At the BLYP level, orthorhombic Ag-Al compound AgAl3 [Cmmm, #65] shows a density of states within about 0.4 eV of the Fermi level of 0.333 states/eV per atom. At the revPBE level, monoclinic CSi7 [Pm, #6] shows a density of states within about 0.4 eV of the Fermi level of 0.048 states/eV per atom. According to DFT-PBE, cubic manganese cobalt arsenide (MnCoAs) [F-43m, #216] has a density of states within about 0.4 eV of the Fermi level of 0.567 states/eV per atom, a spin polarisation near the Fermi level of 93.28 % and a largest spin moment on one atom of 3.009 μB. At the optB88-vdW level, a neutral P monovacancy in tetragonal tungsten phosphide (WP) [I41md, #109] (36-atom simulation cell) shows a density of states within about 0.4 eV of the Fermi level of 0.504 states/eV per atom. According to DFT-r2SCAN, body-centered cubic Li (relaxed from bcc) has a density of states within about 0.4 eV of the Fermi level of 0.442 states/eV per atom, a Drude plasma energy (mean over directions) of 6.955 eV and a resistivity times mean free path, ρλ (mean over directions) of 9.684 10⁻¹⁶ Ω m². In the lab, Li (Im-3m) shows a plasma energy of 6.4 eV (Drude fit to optical data). According to SCAN, D019 Mg0.75Cd0.25 (remark: doubtful: the k-mesh, or the interpolation on it, may be too coarse) has a density of states within about 0.4 eV of the Fermi level of 0.297 states/eV per atom. According to PW91, cubic Y-Ta-W compound YTaW4 [F-43m, #216] has a density of states within about 0.4 eV of the Fermi level of 0.474 states/eV per atom. At the DFT-PBE level, a neutral Ti-on-Si antisite in Ti2SiGe [Pmmm] (32-atom cell) shows a density of states within about 0.4 eV of the Fermi level of 0.768 states/eV per atom.